Calculated properties

r²SCAN+rVV10 with HSE06 band edges run on hexagonal YSi₂ (112̄0) on top of rhombohedral InSe (0001) (remark: this method failed a lab check: a barrier's change between two metals on one substrate) finished: electron barrier = -0.434 eV, hole barrier = 1.56 eV
r²SCAN+rVV10 run on cubic CdS (110)/cubic CuI (110) interface (remark: not checked against measurements) finished: valence offset (film less substrate) = -1.63 eV, conduction offset (film less substrate) = -1.65 eV
hybrid DFT (HSE06) run on delafossite CoPtO₂, at a pressure of 15 GPa finished: theoretical band gap = 0.00 eV; vs observed: CoPtO2 (delafossite 3R, R-3m) at ambient pressure: band gap = 0 eV (metallic, no gap)
DFT (r2SCAN) run on BaCm₂Si₃O₁₀ in P2₁/m finished: energy above hull = 14 meV/atom, cohesive energy = 6.57 eV/atom, density = 6.39 g/cm³, net moment = 0.00 μB per formula unit, formation energy with spin-orbit coupling = -3.307 eV/atom
DFT (r2SCAN) run on RhCoAs₂ in P2₁/m finished: site moments (Co) = 0.75 μB
DFT-PBEsol run on GaAlN2 in P4/nmm, -0.8% biaxial strain in the (001) plane finished: theoretical band gap = 1.97 eV
DFT (r2SCAN) run on Al₂NiCo₂ in R3m finished: lattice constant a = 3.988 Å, lattice constant c = 12.68 Å, density = 6.576 g/cm³, mean distance to the nearest neighbour = 2.435 Å
DFT (r2SCAN) run on (112̄0) Al₂Cu₃Co₂ surface in R3m, 5.2 Å slab finished: density of states within about 0.2 eV of the Fermi level = 0.531 states/eV per atom, largest spin moment on one atom = 2.091 μB
r²SCAN+U+rVV10 run on Ag2MnCl4 in I-42m finished: volume = 25.5 Å³/atom
hybrid DFT (HSE06) run on scheelite-type BaWO4 in I41/a, Cl on O's site finished: transition level above valence band (+1/0) = 3.90 eV, transition level below conduction band (+1/0) = 2.42 eV, transition level above valence band (0/-1) = 5.37 eV, transition level below conduction band (0/-1) = 0.94 eV
DFT (r2SCAN) run on NiZrAs in Pnma finished: resistivity times mean free path along worst axis = 27.8 ×10⁻¹⁶ Ω m²
r²SCAN+rVV10 run on C2/m ZnV2O6(001) on Cmcm InVO4(001) finished: work of separation = 1.03 J/m², shortest distance across = 1.91 Å, interface dipole = 0.153 eV
r²SCAN with HSE06 band edges run on tetragonal MoZnSr₂O₆, Li_Zn, Δμ at the growth limit of lowest defect ΔHf finished: formation energy with Fermi level in mid gap = 0.02 eV
DFT (r2SCAN) run on GaAu₄Cu₄ in I4/mmm finished: volume = 14.7 Å³/atom
r²SCAN+rVV10 run on non-crystalline Al₂O₃-B₂O₃-SiO₂ (molar ratio 52.8:32.4:14.8) (remark: a learned potential made the glass) finished: Cahill-Pohl minimum thermal conductivity at 300 K = 1.3 W/(m K), Cahill-Pohl minimum thermal conductivity at high temperature = 1.7 W/(m K), longitudinal speed of sound = 6.96 km/s, transverse speed of sound = 4.00 km/s
DFT (r2SCAN) run on La₈Ge₅Se in I4̄ finished: hydrostatic bulk modulus = 53.8 GPa
DFT (r2SCAN) run on Hf₃MgN₄ in C2/m finished: energy of formation = -1.79 eV/atom
DFT (r2SCAN) run on pyrochlore gadolinium stannate, O(1s) photoemission peak, reference: IrO2, in space group 136 finished: binding energy from the valence band top = 527.96 eV, binding energy shift = -2.04 eV, initial state part of the shift = -3.56 eV, screening part of the shift = 1.52 eV
DFT (r2SCAN) run on Zn2(SeO3)F2 in Pnma finished: volume = 12.0 Å³/atom; vs observed: volume = 12.00 Å³/atom (153 K, diffraction)
r²SCAN+rVV10 run on CoRb₂S₂ in Ibam finished: bulk over shear modulus = 2.94, longitudinal sound speed = 3.45 km/s, transverse sound speed = 1.67 km/s, mean sound speed = 1.87 km/s, Debye temperature = 185 K, minimum lattice thermal conductivity = 0.41 W/(m K)
WC run on MoNb₂Ge₂Si₄ in C2, at a pressure of 6 GPa finished: density of states within about 0.2 eV of the Fermi level = 0.339 states/eV per atom
r²SCAN+rVV10 run on C₁₇H₁₃N in C2/c finished: energy above hull = 168 meV/atom, cohesive energy = 5.34 eV/atom, density = 1.31 g/cm³
DFT (r2SCAN) run on Al₂Ga₂PN₃ in Pmm2 finished: lowest optical phonon at the zone centre (negative if imaginary) = 125.7 cm⁻¹
DFT (r2SCAN) run on eta-Zn₃Ti₃O finished: permittivity at 633 nm (ε1) = 1.1, permittivity at 633 nm (ε2) = 18
HSE06+SOC run on HfP2S6 in Fdd2, electrons finished: highest power factor over relaxation time (300 K) = 9.4 ×10¹⁰ W/(m K² s), highest power factor over relaxation time (600 K) = 13 ×10¹⁰ W/(m K² s), highest power factor over relaxation time (900 K) = 13 ×10¹⁰ W/(m K² s)
DFT-PBEsol run on gadolinium orthoaluminate perovskite finished: static permittivity = 19.9; vs observed: static permittivity = 19.5 (orthorhombic, microwave frequencies)
hybrid DFT (HSE06) run on AlIn₄BP₄As₂ in P1 finished: theoretical band gap = 1.19 eV
DFT (r2SCAN) run on Ti3VC4 in Cmmm, (110) surface, ending in half a plane of Ti over 2 C finished: work function = 2.88 eV
r²SCAN+rVV10 run on Mg (0001)/NbAu₂ (101̄0) finished: work of separation = 3.01 J/m², shortest distance across = 2.66 Å, contact potential = -1.55 eV
r²SCAN, against HSE06's band edges run on stishovite (silicon(IV) oxide), Naᵢ finished: defect's donor level, below the conduction-band bottom = 1.97 eV, defect's deepest level, from the nearer band edge = 1.97 eV
DFT (r2SCAN) run on AgSiP in R3m finished: largest shear thickness coupling k2 = 0.5 %, largest clamped film e31f = 0.24 C/m², largest harvesting figure = 0.49 GPa
r²SCAN+rVV10 with HSE06 band edges run on 1L-SnS/Ga (010) (remark: the sheet didn't stay whole; this method failed a lab check: a barrier's change between two contacts, against spectra) finished: electron barrier = 0.883 eV, hole barrier = 1.255 eV